Simulation summary

crystal	space group	system	experimental value	method	result
Er3O4Br	Cmcm	-	-	DFT (PBE)	density 8.61 g/cm³; energy above competing phases 61 meV/atom
LiYZn2Si2	P-3m1	-	-	r2SCAN meta-GGA	density 4.63 g/cm³; cohesive energy 3.47 eV/atom; states at Fermi level 0.163 per eV per atom
TiBi	P63/mmc	-	-	r2SCAN meta-GGA	largest atomic moment 0.63 μB; magnetisation 0.00 T; size of the spin polarisation at Fermi level 0.0 %; lead of parallel spins over the best other order -12 meV per magnetic atom
Cs2SrCl4	I4/mmm	-	-	r²SCAN+rVV10	magnetic moment 0.0 μB per atom
ordered NaZnAs0.5P0.5	P-6m2	-	-	HSE06 hybrid DFT	computed band gap 1.4 eV
ordered PbZr0.5Hf0.5O3	Pmm2	uniaxially strained by +0.8% along [001]	-	DFT (PBE)	energy relative to the unstrained cell 0.237 meV/atom; uniaxial stress, positive in tension 0.801 GPa
LiCo2Se2	Cmcm	-	-	r2SCAN meta-GGA	density 5.24 g/cm³; cohesive energy 3.53 eV/atom; states at Fermi level 0.521 per eV per atom
ScInAlN3	P3m1	-	-	DFT (PBEsol)	computed band gap 1.6 eV
weberite-type Y3TaO7	C222_1	+3% biaxial strain parallel to (001)	-	DFT (PBE)	computed smallest direct gap 3.737 eV
ordered AgTe0.5S1.5	Cmc2_1	-	-	r²SCAN+rVV10	magnetic moment 0.0 μB per atom
cubic Laves phase Au2Bi	-	-	-	DFT (PBEsol)	formation energy -0.1 eV per atom
Fe4Br2Cl13	P-1	-	-	r²SCAN+rVV10	formation energy -0.9 eV per atom
PtO2	P-3m1	no spin	PtO2 (phase not stated): density = 10200 kg/m³ (298 K)	DFT (PBE)	density 8.53 g/cm³; cohesive energy 4.41 eV/atom
Mg10InAs	Amm2	cadmium on the magnesium site (site 6 of 7), with 10% cadmium	-	DFT (PBEsol)	density of states within about 0.4 eV of the Fermi level 0.397 states/eV per atom
Na2(OH)I	C2/m	-	-	DFT (PBE)	formation energy -1.3 eV per atom
KPb2	P63/mmc	-	-	r2SCAN meta-GGA	density 7.12 g/cm³; energy above competing phases 13 meV/atom; cohesive energy 2.43 eV/atom; states at Fermi level 0.39 per eV per atom
Al2SiO5	Pnnm	-	density = 3.2 g/cm³ (andalusite, 293 K)	r2SCAN meta-GGA	density 3.15 g/cm³; energy above competing phases -5 meV/atom; cohesive energy 6.46 eV/atom
PbF3	P1	-	-	r²SCAN+rVV10	density 8.01 g/cm³; cohesive energy 3.77 eV/atom
PbSe	Cmcm	2D sheet, 2L	-	rev-vdW-DF2	cleavage energy 0.4 J/m²
ordered In0.5Ga0.5Se	R3m	2D sheet, 2L	-	PBE+D3(BJ)	cleavage energy 0.3 J/m²
K2MnPdCl6	P21/c	transition: Néel	-	PBE force theorem, mean field	mean-field Néel temperature by the force theorem 417 K
LaCdI5	C2/m	-	-	HSE06+D3	computed band gap 2.6 eV
scheelite-type SrMoO4	I41/a	-	volume = 14.55 Å³/atom (diffraction)	DFT-LDA	volume 14 Å³ per atom
LaMoBO6	P2_1	-	-	HSE06, of the electrons alone, at long wavelengths	birefringence 0.039; refractive index 1.908